Rb3Ag(SeO4)2 in P-3m1 by r²SCAN → m_e* 0.50 mₑ
Bi3O4Br in P4/mmm by mTASK → m_h* (harmonic average over directions) 2.999 mₑ, 50th-percentile optical transition energy 7.672 eV
C4H14Cl4CuN2 in P2_1/c by r2SCAN+rVV10 → hole eff. mass (b direction) 3.4 mₑ, effective mass of holes at 2° to the c-axis 3.5 mₑ, effective mass of holes at 2° to the bc-plane normal 28 mₑ
TaW3 in Fm-3m, dilute Mn solute by r²SCAN (remark: it replaces W) → ΔH_soln (at solute saturation) 0.75 eV, volume change -4.2 Å³ per solute atom
Au6ZnSb in P4/mmm by r²SCAN → ε′(633 nm) -15, ε_2 at 633 nm 16
TaNb2Ga2 in P4/mbm by r²SCAN → plasma frequency ω_p 3.71 eV, r.m.s. Fermi speed 5.01 ×10⁵ m/s, ρ_0λ product 18.9 ×10⁻¹⁶ Ω m², ħω_p,min 3.00 eV, maximum plasma frequency 4.83 eV, ρλ product along the best axis 11.2 ×10⁻¹⁶ Ω m²
TaSn2 in P6_222 by HSE06 → mean density of states in a window of roughly ±0.2 eV centred on E_F 0.408 states/eV per atom
CaMgBe2H8 in P-3 by r²SCAN → m_h* (ab plane) 2.3 mₑ, hole effective mass along c 1.4 mₑ
C20H12F4N2 in P21/c by r2SCAN+rVV10 → E_hull 343 meV per atom, cohesion energy 5.31 eV atom⁻¹, density 1.62 g/cm^3
Dy2ZnS4 in Pnma by r²SCAN (remark: 4f levels left out) → E_hull 19 meV per atom, density 5.14 g/cm^3
cubic terbium arsenide (100)/cubic vanadium(100) interface by r2SCAN+rVV10 → work per unit area to separate the interface into two free surfaces 2.65 J/m², closest atomic contact across the interface 2.71 Å, ΔΦ (TbAs relative to V) 0.19 eV
TaRuCoPt in P2/m by PBEsol → mean density of states in a window of roughly ±0.4 eV centred on E_F 0.773 states/eV per atom, highest Γ-point phonon frequency of the simulation cell 251.8 cm^-1
C1b MnPtSb by r²SCAN → mean atomic volume 20 Å³ per atom; vs experiment: volume 19.86 Å³/atom (diffraction)
BaSbO2Cl in Cmcm by r2SCAN+rVV10 → net magnetic moment μ 0.0 μB/atom
Ag2HgSn2Br6 in P-1 by r2SCAN+rVV10 → number of electrons in occupied 5p states per Sn atom 1.6, number of electrons in occupied 4p states per Br atom 5.4, bromine 4p band centre (filled states only, valence band top at zero) -2.60 eV
BeRuSi in I4mm by SevenNet-l3i5+D3(BJ) (machine-learned potential) → mean atomic volume 11 Å³ per atom
La(SeO4)F in C2/m by r²SCAN → slope of E_g versus pressure 80.2 meV/GPa, calculated volume deformation potential of the band gap a_V -4.40 eV, calculated hydrostatic deformation potential of the lowest direct gap (dE/d ln V) -4.40 eV, incompressibility K 54.8 GPa
KF·2H2O in Pmc2_1, chlorine at the oxygen position (ClO), site 2a at 0 0.3 0.29 by HSE06 → ε(−/+) − E_v 4.40 eV, E_c − ε(−/+) 2.88 eV
cubic lead selenide (110)/rhombohedral RbDyS2(10-14) stack by r2SCAN+rVV10 with HSE06 band edges (remark: 4f levels left out) → barrier height for holes going from PbSe to RbDyS2 1.18 eV, barrier height for electrons going from RbDyS2 to PbSe -1.65 eV
KNaIn2Br4 in P2/m by r2SCAN+rVV10 → m_e* 0.66 mₑ
YPt4In in F-43m by r²SCAN → imaginary part of the interband dielectric function at 3 eV 14, imaginary part of the interband dielectric function at 5 eV 7.0
Ba2Pd2In3 in C2/m by r²SCAN → average Bader volume per Ba atom 29.4 Å^3, average Bader volume per Pd atom 25.6 Å^3, average Bader volume per In atom 27.6 Å^3
Ti2OF5(112) slab in I4/mmm, top layer half a plane of Ti2F2, then OF3 by r²SCAN → tensile surface stress τ averaged over in-plane directions 1.0 N/m
Fe5Pt4 in I4/mmm, spins alternating (001) planes by PBEsol → cell parameter a 7.811 Å, cell length c 3.822 Å, density 15.09 g/cm^3, average distance from each atom to its closest neighbor 2.475 Å